[PET-OMAD-S (machine-learned potential)] half-Heusler CoSbTi in F-43m, (001) in-plane biaxial strain of +2.4%, no out-of-plane cell relaxation: strain energy = 19.62 meV/atom, mean in-plane stress σ∥ (positive = tensile) = 7.383 GPa
[DFT-HSE06] CsK2BN2 in I4/mmm: computed band gap Eg = 3.0 eV
[rev-vdW-DF2] RhAl in P63/mmc: E_form = -0.7 eV/atom [experimental value: RhAl (Pm-3m): formation enthalpy = -212.7 kJ/mol (powder, direct synthesis calorimetry)]
[r2SCAN+rVV10] PbS in Pnma: E_form = -0.7 eV/atom [experimental value: PbS (Fm-3m): formation enthalpy = -100.4 kJ/mol (298 K)]
[DFT-HSE06] AlBa2O6Pa in Fm-3m: computed min. direct gap = 5.16 eV
[DFT-PBEsol] TiSSe, sheet, on the lattice of SnSSe: computed Eg (direct) = 0.355 eV
[r2SCAN+rVV10] AsRu in Pnma: E_form = -0.3 eV/atom
[r2SCAN+rVV10] La3Th in Pm-3m: total magnetic moment per atom = 0.0 μB per atom
[optB86b-vdW] MgAl2Te4 in R-3m: total magnetic moment per atom = 0.0 μB per atom
[our DFT code (r2SCAN)] BP grown at 1100 °C (anion share 1) with Ge at a doping level of 10^18.5 cm⁻³: log10 of the free hole concentration p in cm⁻³ = 17.61, log10 of the compensating charge density in cm⁻³ = 18.01, log10 of the solid solubility limit in atoms/cm³ = 15.91, thermodynamic supersaturation = 0.712 eV
[VASP (PBEsol)] germanium (dopant: boron, concentration: 10^20.47 atoms/cm³, growth temperature: 900 °C): log10 of the free hole concentration p in cm⁻³ = 20.47, log10 of the solid solubility limit in atoms/cm³ = 19.72
[r2SCAN+rVV10] AsO4Sb in P2_1/m: total magnetic moment per atom = 0.0 μB per atom
[r2SCAN, with polar phonons by Feynman's polaron] HfS3 in P21/m: mp* (large electron polaron) = 0.730 m_0
[DFT-PBE] CrB-type ScSi: DOS within ~0.2 eV of EF = 0.515 states/eV per atom
[DFT-HSE06] K3Sn5Cl3F10 in Cmcm: computed min. direct gap = 4.01 eV
[GW (G₀W₀@PBE)] rock-salt SSr: computed band gap Eg = 4.0 eV [experimental value: band gap = 4.3 eV (rock salt, indirect)]
[DFT-r2SCAN] LiSbZn in F-43m: V/N = 21 Å^3/atom
[r2SCAN+rVV10] LiO3Ru in R3c: computed band gap Eg = 0.4 eV
[DFT-r2SCAN] GaYZn in P6_3mc: E_form = -0.7 eV/atom
[DFT-r2SCAN] AlBEuO4 in I-4: E_form = -2.9 eV/atom
[DFT-r2SCAN] S3TaTl in Cmc2_1: V/N = 28 Å^3/atom [experimental value: S3TaTl (Pnma): volume = 22.97 Å³/atom (diffraction)]
[PET-OMat-S (machine-learned potential)] L12 ScAl3 in Pm-3m: E_form = -0.5 eV/atom [experimental value: formation enthalpy = -174 kJ/mol (L12 ordered cubic, 300 K)]
[DFT-r2SCAN] GeNiS in Pca2_1: static dielectric constant κ = 33
[DFT-r2SCAN] BaCeFeO6Sr in I-4m2: volumetric mass density = 6.02 g cm⁻³, energy above the convex hull of competing phases = 83 meV/atom, E_coh = 5.73 eV/atom